{"formula": "LiAg (Pm-3m, 2 atoms per cell, X-ray diffraction)", "source": "experimental", "unit cell volume [Å³]": 32}
{"formula": "ZrI3 (hexagonal, P63/mcm, 8 atoms per cell)", "source": "experimental", "unit cell volume [Å³]": 306}
{"formula": "NpNi2 (Fd-3m, 24 atoms per cell, diffraction)", "source": "experimental", "unit cell volume [Å³]": 358}
{"formula": "CoSb (P63/mmc, 4 atoms per cell, diffraction)", "source": "experimental", "unit cell volume [Å³]": 68}
{"formula": "Cs2TiBr6 (Fm-3m, 36 atoms per cell)", "source": "experimental", "unit cell volume [Å³]": 1220}
{"formula": "MnNiSb (F-43m, 12 atoms per cell, diffraction)", "source": "experimental", "unit cell volume [Å³]": 208}
{"formula": "Ba2CoTeO6 (6L-trigonal perovskite, P-3m1, Z = 3, 300 K, powder diffraction)", "source": "experimental", "unit cell volume [Å³]": 416}
{"formula": "SmRh2 (Fd-3m, 24 atoms per cell, diffraction)", "source": "experimental", "unit cell volume [Å³]": 423}
{"formula": "CuH9C3NCl2O2 (P21/c, Z = 4, 273 K, diffraction)", "source": "experimental", "unit cell volume [Å³]": 797}
{"formula": "BaCeSn2Se6 (Pmc21, 40 atoms per cell, 153 K, diffraction)", "source": "experimental", "unit cell volume [Å³]": 1080}
{"formula": "LiNbO3 (R3c, Z = 6, hexagonal axes)", "source": "experimental", "unit cell volume [Å³]": 318}
{"formula": "Yb2O3 (cubic C-type (bixbyite), Ia-3, Z = 16)", "source": "experimental", "unit cell volume [Å³]": 1140}
{"formula": "GeBi4Te7 (hexagonal, P-3m1, Z = 1)", "source": "experimental", "unit cell volume [Å³]": 392}
{"formula": "YH2 (fluorite type, Fm-3m, 12 atoms per cell)", "source": "experimental", "unit cell volume [Å³]": 140}
{"formula": "Li3GaF6 (C2/c, Z = 12, 293 K, diffraction)", "source": "experimental", "unit cell volume [Å³]": 1230}
{"formula": "Pt3Ga (L1_2, Pm-3m, 4 atoms per cell)", "source": "experimental", "unit cell volume [Å³]": 59}